DFT results

When AlB2N2P (#156) ((0001) in-plane biaxial strain of +0.75%) is calculated with DFT (PBE), the calculated smallest direct gap is 1.335 eV.

We ran DFT (PBEsol) on ZrO2 (P42/nmc) (+1.5% biaxial strain in the (110) plane) and found that its calculated smallest direct gap is 3.984 eV. Experiment gives ZrO2 (tetragonal, P42/nmc) a smallest direct gap of 5.87 eV (film, nanostructure, 5 nm layers in Al2O3 nanolaminate, Al2O3 absorption subtracted, optical transmission and reflection).

We ran DFT (PBEsol) on FeVP (#216) and found that its calculated smallest direct gap is 1.000 eV.

We ran DFT (r2SCAN) on beta-cristobalite SiO2 (#122) ((001) in-plane biaxial strain of +2.25%) and found that its calculated smallest direct gap is 6.389 eV. Measurements on unstrained SiO2 (P42/mnm) find an optical gap of 8.75 eV (single crystal, 290 K, optical absorption threshold).

When a sheet of PbBr2 (bilayer, 0° twist, Br over deeper-lying Br) is calculated with rev-vdW-DF2, the calculated smallest direct gap is 2.690 eV.

When ordered AlSeCl0.5Br0.5 (#25) is calculated with DFT-LDA, the calculated smallest direct gap is 1.341 eV.

When NaN3 (#166) ((0001) in-plane biaxial strain of +0.8%) is calculated with DFT (r2SCAN), the calculated smallest direct gap is 4.902 eV.

We ran HSE03 on ordered AlAs0.5Sb0.5 (#115) ((001) in-plane biaxial strain of +2%) and found that its calculated smallest direct gap is 1.132 eV.